First-principles data

* WCoP [P-62m]: HSE06 hybrid DFT N(E) within ~0.2 eV of E_F 0.293 states/eV per atom
* Sc2FeGa8 [P4/mmm]: r2SCAN meta-GGA (remark: metallic, and in good metals electrons carry most of the heat) B/G ratio 1.65, longitudinal elastic wave velocity (v_l) 4.98 km s⁻¹, v_t 2.88 km s⁻¹, Debye-averaged speed of sound 3.20 km s⁻¹, Debye temperature (Θ_D) 375 K, theoretical minimum κ_L 0.93 W/(m·K)
* Mg3Ta2O8 [C2/c], (110) surface, ending in 2 O over Mg, from the bulk band edges: r2SCAN meta-GGA surface electron affinity 2.39 eV
* C3H12AlN [R3m]: HSE06+D3(BJ) calculated band gap 6.71 eV
* ZrSi2(010) [Cmcm] on top of TiIr3(100) [Pm-3m]: r²SCAN+rVV10 ideal work of separation (W_sep) 6.71 J m-2, minimum interfacial distance 2.43 Å, Φ(ZrSi2) − Φ(TiIr3) 0.23 eV
* Ce3Al2I2(20-1) [C2/m], I-terminated, with Ce beneath: r²SCAN+rVV10 outward relaxation of surface I atoms relative to the slab center 0.09 Å
* TiRhSi [P-62m]: r2SCAN meta-GGA average Bader charge of Ti 1.47 e, average Bader charge of Rh -1.22 e, average Bader charge of Si -0.25 e
* ZrCrPt6 [P4/mmm]: r2SCAN meta-GGA density of states at the Fermi level with spin-orbit coupling 0.90 per eV per atom, cohesive energy including spin-orbit coupling 5.69 eV atom⁻¹
* HgCl2 [Pnma]: MACE-MPA-0 (a learned potential that was trained on PBE), at its own relaxed structure and not DFT's mean atomic volume 33.7 Å3/atom; vs lab value: volume = 27.37 Å³/atom (diffraction)
* CaV2O5 [Pmmn], temperature: 300: Boltzmann equation in PET-OMat, on a structure that the potential relaxed and DFT didn't mean LTC at 300 K (phonon Boltzmann equation, machine-learned force field) 4.00 W/(m·K), largest eigenvalue of the κ_l tensor at 300 K (MLIP + BTE) 5.02 W/(m·K), Boltzmann-transport lattice thermal conductivity κ_l along the poorest-conducting direction at 300 K from a machine-learned force field 2.78 W/(m·K), max-to-min anisotropy ratio of the phonon thermal conductivity at 300 K from BTE calculations with a machine-learned force field 1.81, average lattice thermal conductivity without isotope scattering at 300 K from the Boltzmann transport equation with a machine-learned interatomic potential 4.02 W/(m·K), mean ratio of phonon linewidth to phonon frequency at 300 K from the Boltzmann equation with MLIP force constants 2.28 %
* AgRh2F7(100) [Imma]: r2SCAN meta-GGA (remark: perhaps lowered by a distortion) surface energy σ 0.74 J m-2
* Mn2Ga5 [P4/mbm]: DFT (PBEsol) plasma frequency of the majority-spin carriers 2.6 eV, N(E_F) for majority spin 0.16 per eV per atom, λ (majority spin) 0.28, transport EPC parameter in the majority spin channel 0.27, ħω_p (minority spin) 1.9 eV, minority-spin density of states at the Fermi level 0.30 per eV per atom